Task: estimate the r2SCAN result for Ba₃LiO₉Pu₂ in Cm.
Answer: magnetic polarization J 0.050 T

Q: What does r2SCAN+U give for CsO₆PuU in Imma?
A: The magnetic polarization J is 0.20 T.

Task: estimate the r2SCAN result for MoS₈V₄ in P6₃/mmc.
Answer: magnetic polarization J 0.11 T and spin polarization at the Fermi level -9 %

Q: What does r2SCAN give for MnMoV₂ in Fm3̄m?
A: The magnetic polarization J is 0.098 T and the spin polarization at the Fermi level is -23 %.

Task: estimate the r2SCAN result for NiPt₅ in P6̄2m.
Answer: magnetic polarization J 0.38 T and spin polarization at the Fermi level -47 %

Task: estimate the r2SCAN+U result for NO₅Pu₃ in C2/c.
Answer: magnetic polarization J 1.09 T and spin polarization at the Fermi level 100 %

Q: What does r2SCAN give for Ba4RhRe2O12 in R3m?
A: The magnetic polarization J is 0.043 T and the spin polarization at the Fermi level is 99 %.

Q: What does r2SCAN give for F₂O₃Pt₂ in P1̄?
A: The magnetic polarization J is 0.014 T and the spin polarization at the Fermi level is -24 %.

Q: What does r2SCAN give for F₈GdLi₂Y in I4̄?
A: The magnetic polarization J is 0.56 T.

Q: What does r2SCAN give for FeSc₂Ta in P4mm?
A: The magnetic polarization J is 0.22 T and the spin polarization at the Fermi level is -12 %.

Task: estimate the r2SCAN+rVV10 result for Ba₃Bi₃Ca₂ in P6₃/mcm.
Answer: magnetic polarization J 0.037 T

Q: What does r2SCAN give for Sc3ZnGa in Cmcm?
A: The magnetic polarization J is 0.20 T and the spin polarization at the Fermi level is 7 %.

Q: What does r2SCAN give for KZnBe2F8 in R-3?
A: The magnetic polarization J is 0.081 T and the spin polarization at the Fermi level is -100 %.

Q: What does r2SCAN give for Au₅Ti₃ in P4/mmm?
A: The magnetic polarization J is 0.11 T and the spin polarization at the Fermi level is 2 %.

Task: estimate the r2SCAN+U result for BaCoMnO₅Y in P4mm.
Answer: magnetic polarization J 0.15 T and spin polarization at the Fermi level 40 %

Task: estimate the r2SCAN+U result for SrCa7Mn7TiO24 in R3m.
Answer: magnetic polarization J 0.083 T

Q: What does r2SCAN+U give for FeNiO₆Sr₂ in Fm3̄m?
A: The magnetic polarization J is 0.49 T and the spin polarization at the Fermi level is -21 %.
Measurements on SrFe0.5Ni0.5O3 (alloy, Pm-3m) find a saturation moment per atom of 0.36 μB (5 K, SQUID magnetometry).

Task: estimate the r2SCAN result for LaCe3Ac4N8 in R-3m.
Answer: magnetic polarization J 0.072 T and spin polarization at the Fermi level 73 %

Task: estimate the r2SCAN+rVV10 result for Ca₂PdSb in P2₁/m.
Answer: magnetic polarization J 0.041 T and spin polarization at the Fermi level -17 %

Q: What does r2SCAN give for MgZr₄ in I4/m?
A: The magnetic polarization J is 0.036 T and the spin polarization at the Fermi level is 24 %.

Task: estimate the r2SCAN result for Co₃Hf₄Mn in Pmmm.
Answer: magnetic polarization J 0.22 T and spin polarization at the Fermi level 44 %

Task: estimate the r2SCAN+rVV10 result for K2MnCr2Se6 in C2/m.
Answer: magnetic polarization J 0.39 T

Q: What does r2SCAN+U give for Am₃Cr₄LaO₁₂ in Pm?
A: The magnetic polarization J is 0.91 T.

Task: estimate the r2SCAN result for V6Cr5Fe in Immm.
Answer: magnetic polarization J 0.21 T and spin polarization at the Fermi level -65 %